We ran r2SCAN on hexagonal Fe₃Sn and found that its mean linear CTE at 300 K is 15.4 ppm/K, its full-QHA average linear expansion coefficient α at 300 K is 17.7 ppm/K, its Grüneisen parameter γ at 300 K is 1.90, its thermal pressure coefficient at 300 K is 5.3 MPa/K, its zero-point lattice expansion ΔV/V is 0.54 % of volume and its mean atomic volume V_at (T = 300 K) is 14.38 A^3/atom. In experiments on it, the volume is 13.98 Å³/atom (diffraction).